* chalcopyrite silver indium sulfide (space group I-42d), N_S defect: r²SCAN with HSE06 band edges (-/0) acceptor level above the valence band 0.75 eV, (-/0) acceptor level below the conduction band 0.72 eV
* Ti3TaFe8 (space group R3m): r2SCAN magnetic moment per atom 1.2 μB per atom
* ZrIn2 (space group I41/amd): r2SCAN F_vib(50 K) 23 meV per atom, F_vib(100 K) 17 meV per atom, F_vib(200 K) -7 meV per atom, F_vib(298 K) -42 meV per atom, F_vib(600 K) -195 meV per atom, F_vib(1000 K) -458 meV per atom
* NbSiP (space group P4/nmm): TPSS mean density of states in a window of roughly ±0.2 eV centred on E_F 0.221 states/eV per atom
* La2Pd3Sn4Ge (space group P-4m2): r2SCAN E_f -0.7 eV/atom
* Au13Cu3 (space group Amm2), neutral Cu-on-Au antisite (site 1 of 7), 32-atom cell: r2SCAN mean density of states in a window of roughly ±0.4 eV centred on E_F 0.257 states/eV per atom
* VAu2 (space group Immm): r2SCAN V/N 17 Å^3/atom [experimental value: VAu2 (Cmcm): volume 15.93 Å³/atom (diffraction)]
* KUS2 (space group R-3m): HSE06 calculated lowest direct bandgap 0.49 eV
* Ca3Al2As4 (space group C2/c), vanadium substituting for Al, at the allowed chemical potentials that minimize its formation energy: r²SCAN with HSE06 band edges ΔH_f (E_F = E_VBM + E_g/2) 0.54 eV
* Ag2CdGeTeSe3 (space group Cm), Ag vacancy, in the growth that favours it most: r²SCAN+rVV10 with HSE06 band edges ΔH_f (E_F = E_VBM + E_g/2) 0.14 eV
* MnPd4Zn3 (space group Pmmm): r2SCAN (remark: metallic, and in good metals electrons carry most of the heat) bulk-to-shear modulus ratio 2.67, longitudinal wave speed c_L 4.84 km/s, shear sound velocity 2.42 km/s, average speed of sound 2.71 km/s, θ_Debye 334 K, minimum lattice thermal conductivity 0.92 W/m·K
* Ba2GaBi5 (space group I4mm): r²SCAN+rVV10 D(E_F) 0.48 per eV per atom
* SrGeV2O8 (space group C2/m): r2SCAN energy above the convex hull 5 meV per atom, atomisation energy per atom 5.72 eV/atom, ρ 3.93 g/cc
* NaMgAs(001) (P4/nmm) with a TiSi2(111) (Fddd) overlayer: r²SCAN+rVV10 minimum distance across the interface d_min 2.58 Å, interface dipole potential 1.99 eV
* Ge3P4 (space group P-43m): r2SCAN magnetic moment per atom 0.0 μB per atom
* MgAl2Te2S2 (space group C2), Be_Al defect: r²SCAN+rVV10, against HSE06's band edges deepest defect energy level (above the VBM or below the CBM, whichever is closer) 0.99 eV, acceptor level position above E_v 0.99 eV, classical carrier capture barrier ΔE_b 0.29 eV, peak position of the acceptor luminescence band 0.88 eV
* SiN2 (space group Pa-3): r²SCAN+rVV10 ρ 4.27 g/cc, energy relative to competing phases 326 meV per atom, atomisation energy per atom 5.53 eV/atom
* Sr2ScGaS5 (space group Cmc21): r2SCAN average second-order on-site IFC of Sr atoms 76 N/m, average second-order on-site IFC of Sc atoms 133 N/m, average second-order on-site IFC of Ga atoms 178 N/m, average second-order on-site IFC of S atoms 112 N/m
* Ca3Pt2Zn2P4 (space group P-3m1): r2SCAN hyperbolic bandwidth 0.52 eV, mean interband ε″ (800–2500 nm) 4.6
* CsInGeCl6 (space group P312): r²SCAN+rVV10 conduction-band effective mass parallel to the ab plane 1.3 m₀, electron effective mass along c 1.1 m₀
* La4Si2O7S3 (space group I41/amd): r2SCAN V/N 17 Å^3/atom [experimental value: volume 16.44 Å³/atom (diffraction)]
* Ca2Cu4GaSi3 (space group P-4m2): r2SCAN Cu 3d electron count per atom (filled states) 9.7, Cu 3d-band center vs. E_F (occupied states) -3.67 eV, Ga 4s electron count per atom (filled states) 1.3, Ga 4s-band center vs. E_F (occupied states) -6.60 eV, Ga 4p electron count per atom (filled states) 2.6, Ga 4p-band center vs. E_F (occupied states) -3.42 eV
* SrHfGeO5 (space group C2/c): r²SCAN shifted to the HSE06 gap E_onset (direct absorption, α = 1/μm) 5.81 eV, calculated absorption threshold measured from the band-gap energy 0.34 eV, E_onset (direct absorption, α = 10/μm) 6.77 eV, α_direct at λ = 589 nm 0.00 per μm, maximum theoretical PV efficiency for a 0.5-micrometer-thick absorber (direct absorption only) 0.0 %
* beta-platinum dioxide: r2SCAN frequency of the strongest IR mode 676 cm⁻¹, intensity of the strongest IR band 341 km/mol, infrared intensity sum 950 km/mol, highest polar LO phonon frequency 731 cm⁻¹